crystal & space group & system & experiment & theory & remark & result \\
\hline
tetragonal CoRuGa2 & P4/mmm, no. 123 & - & - & r²SCAN & - & rigidity modulus 104 GPa; elastic modulus 266 GPa; Poisson ratio (ν) 0.27; density 9.77 g/cc; bulk modulus −V(∂P/∂V) 194 GPa; universal anisotropy factor A_U 0.15 \\
monoclinic AcLu3O6 & Cm, no. 8 & - & - & HSE06 & - & enthalpy of formation -3.5 eV/atom \\
amorphous Fe61B20Hf19 & - & - & - & r²SCAN & a learned potential made the glass; this method failed its lab check & vibrational thermal conductivity at room temperature 0.54 W m-1 K-1 \\
monoclinic Lu2Ti4O11 & C2/c, no. 15 & N-for-O substitution (N_O), at (0, 0.68, 0.25) on a 4e lattice site & - & r2SCAN with HSE06 band edges & further charges may be stable & zero-phonon line for electron capture in charge state 0 3.11 eV; reorganisation energy λ for electron capture by a centre of charge 0 1.19 eV; average phonon energy ⟨ħω⟩ for electron trapping at a defect of charge 0 59 meV; lower-bound Huang-Rhys factor for capture of an electron by the defect with charge 0 20.1; classical activation energy for non-radiative electron capture by a centre of charge 0 0.78 eV; emission maximum assuming radiative electron capture by a center of charge 0 1.92 eV \\
CuGeSbTe & R3m & +1.2% shear strain between [0001] and [11-20] & - & r²SCAN & - & lowest zone-centre optic mode frequency (negative when imaginary) 42.63 1/cm \\
rhombohedral boron subphosphide & R-3m, no. 166 & - & band gap = 3.3 eV (boron carbide type, 300 K, indirect, E perpendicular to c, optical absorption) & MS2 & - & calculated VBM–CBM gap 2.7 eV \\
D019 Fe3Ga & P63/mmc & - & Fe3Ga (Fm-3m): ordered moment = 2.5 μB (for Fe) & r²SCAN & - & on-site magnetic moment m_Fe 2.61 Bohr magnetons; on-site magnetic moment m_Ga -0.15 Bohr magnetons \\
monoclinic Ag7In2Sn2 & C2/m, no. 12 & - & - & r²SCAN & - & Ag 4d PDOS at E_F (states/eV/Ag atom) 0.052; In 5s PDOS at E_F (states/eV/In atom) 0.12; In 5p PDOS at E_F (states/eV/In atom) 0.47; Sn 5s PDOS at E_F (states/eV/Sn atom) 0.080; Sn 5p PDOS at E_F (states/eV/Sn atom) 0.51 \\
monoclinic KCeP2S6 & P21/c, no. 14 & - & - & r²SCAN & - & first-neighbor distance r(P–S) 2.00 Å; first-neighbor distance r(Ce–S) 2.99 Å; first-neighbor distance r(K–S) 3.24 Å \\
cubic HfFeZn4 & F-43m, no. 216 & - & - & PBEsol & - & length of lattice vector a 6.905 Å; density 10.00 g/cc; nearest-neighbor distance averaged over all atoms 2.573 Å; average distance from Zn to its 6 nearest neighbors 2.441 Å \\
tetragonal ZnCoSe2 & P-4m2, no. 115 & - & - & harmonic phonons (r2SCAN, with PBEsol+U's Born charges) & - & lowest zone-centre optical mode frequency calculated with r2SCAN (negative if imaginary) 79 1/cm; highest Γ-point phonon frequency without LO-TO splitting (r2SCAN) 251 1/cm; minimum r2SCAN phonon frequency at cell-doubling zone-boundary points (negative if imaginary) 55 1/cm; largest imaginary phonon frequency (r2SCAN, given as negative, 0 if none) 0 1/cm; maximum phonon frequency (r2SCAN) 263 1/cm; centre of gravity of the r²SCAN vibrational density of states 163 1/cm \\
trigonal strontium aluminosilicate & P-3c1, no. 165 & - & - & r²SCAN & - & highest longitudinal-optic (LO) polar mode frequency 1270 1/cm \\
hexagonal GaTe & P63/mmc & (0001) surface, ending in Te over Ga, from the bulk band edges & - & r2SCAN+rVV10 & - & CBM depth below vacuum 4.2 eV \\
Ra2EuSbO6 & Fm-3m & - & - & r²SCAN & - & 5p orbital population per Sb atom (occupied states) 1.1; band center ε_5p − E_VBM of occupied Sb states -4.33 eV; 2p orbital population per O atom (occupied states) 5.1; band center ε_2p − E_VBM of occupied O states -2.02 eV \\
TaMoO4 & P-1 & - & - & r²SCAN & - & average volume per atom 11 Å^3/atom \\
monoclinic La3AgO6 & P2/m, no. 10 & Mg-for-La substitution (Mg_La), Wyckoff 2n (0.39, 0.5, 0.23), μ_i set by the host's decomposition phases & - & r2SCAN with HSE06 band edges & - & E_f(q = +2, E_F = E_VBM) 0.40 eV; E_f(q = +1, E_F = E_VBM) 1.32 eV; E_f(q = -1, E_F = E_VBM) 3.48 eV \\
RbK2AlAs2 & Ibam & - & - & r2SCAN+rVV10 & - & mean Bader atomic volume of rubidium 30.7 Å3; mean Bader atomic volume of potassium 25.5 Å3; mean Bader atomic volume of aluminum 8.4 Å3; mean Bader atomic volume of arsenic 50.6 Å3 \\
Sr-terminated SrHfO3(101) with an AgMg(110) overlayer & - & - & - & r2SCAN+rVV10 & this method failed a lab check: a work of adhesion's change between two substrates & work of separation 0.82 J/m^2; work of adhesion (lesser of the work of separation and twice the metal surface energy) 0.82 J/m^2; equilibrium contact angle 104 deg \\
tetragonal TaCrIr2 & P4/mmm, no. 123 & - & - & r2SCAN+SOC & - & magnetic anisotropy constant K 8.36 MJ/m³; magnetic anisotropy energy (MAE) 3.1 meV per magnetic atom \\
tetragonal Y2IrAgC & P4/mmm, no. 123 & - & - & r²SCAN & - & L* value 70; a* (CIELAB colour) 1; CIE b* -3; C* value in CIELAB color space 4 \\
hexagonal ScCoGe & P-62m, no. 189 & - & - & r²SCAN & - & Sc 3d PDOS at E_F (states/eV/Sc atom) 0.25; Co 3d PDOS at E_F (states/eV/Co atom) 0.28; Ge 4s PDOS at E_F (states/eV/Ge atom) 0.008; Ge 4p PDOS at E_F (states/eV/Ge atom) 0.21 \\
rhombohedral Sr8BiSb3I4 & R-3m, no. 166 & - & - & r2SCAN+rVV10 & - & first-neighbor distance r(Sr–Sb) 3.25 Å; first-neighbor distance r(Sr–Bi) 3.27 Å; first-neighbor distance r(Sr–I) 3.56 Å \\
rhombohedral CaFe2Sb2(PO4)6(10-14) & R-3, no. 148 & top layer half a plane of O, then 2 O and FeSb, from the bulk band edges & - & HSE06 & - & surface ionization potential (IP) 8.8 eV \\
L11 PdPt & R-3m & - & - & HISS & - & calculated VBM–CBM gap 0.0 eV \\